Q: What does DFT (r2SCAN) give for MgTiNiIr (F4̄3m, cubic)?
A: The local magnetic moment on Ti is 0.04 μB, the local magnetic moment on Ni is 0.42 μB and the local magnetic moment on Ir is 0.10 μB.

Task: estimate the DFT (r2SCAN) result for Ni₂Pt₅Zn (Pbam, orthorhombic).
Answer: local magnetic moment on Ni 0.95 μB

Measurements on CoPt (CuAuI type, P4/mmm) find an ordered moment of 1.6 μB (for Co, ordered). Measurements on CoPt (P4/mmm) find an ordered moment of 0.3 μB (for Pt).
Q: What does DFT (r2SCAN) give for CoPt (Pmma, orthorhombic)?
A: The local magnetic moment on Co is 2.24 μB and the local magnetic moment on Pt is 0.45 μB.

Task: estimate the DFT (r2SCAN) result for Gd₃AmS₆ (P2₁/m, monoclinic).
Answer: local magnetic moment on Am 5.94 μB

Task: estimate the r²SCAN+U result for Na₂MgMn₂O₆ (R3̄, rhombohedral).
Answer: local magnetic moment on Mn 2.67 μB

Task: estimate the r²SCAN+U+rVV10 result for RbAgMoCl₆ (P312, trigonal).
Answer: local magnetic moment on Ag -0.04 μB and local magnetic moment on Mo 1.55 μB

Q: What does DFT (r2SCAN) give for MnCoZnGa (I-42m)?
A: The local magnetic moment on Zn is -0.04 μB and the local magnetic moment on Ga is -0.07 μB.

Q: What does DFT (r2SCAN) give for Nb5Cr4Mn (P4/mmm)?
A: The local magnetic moment on Mn is 0.42 μB.

Task: estimate the r²SCAN+U result for Rb₂CrF₆ (Fm3̄m, cubic).
Answer: local magnetic moment on Cr 1.63 μB

Q: What does DFT (r2SCAN) give for Ba₄Sr₃ (P6/mmm, hexagonal)?
A: The local magnetic moment on Sr is -0.04 μB.

Task: estimate the DFT (r2SCAN) result for GaCr₂V₂Se₈ (Imm2, orthorhombic).
Answer: local magnetic moment on Cr 2.86 μB and local magnetic moment on V 1.70 μB

Q: What does DFT (r2SCAN) give for Ca₂LaPt (Cmcm, orthorhombic)?
A: The local magnetic moment on La is 0.08 μB.

Task: estimate the r²SCAN+U result for CoPtAsO₆ (P3̄1c, trigonal).
Answer: local magnetic moment on Co 2.73 μB, local magnetic moment on Pt 0.19 μB and local magnetic moment on O 0.14 μB

Task: estimate the DFT (r2SCAN) result for EuIrGa₂ (Cmcm, orthorhombic).
Answer: local magnetic moment on Eu 6.72 μB and local magnetic moment on Ir -0.08 μB

Task: estimate the r²SCAN+U result for Ba₂PuPoO₆ (P1̄, triclinic).
Answer: local magnetic moment on Pu 3.57 μB

Q: What does r²SCAN+rVV10 give for La₄AuTe₃ (Cmmm, orthorhombic)?
A: The local magnetic moment on Au is 0.04 μB.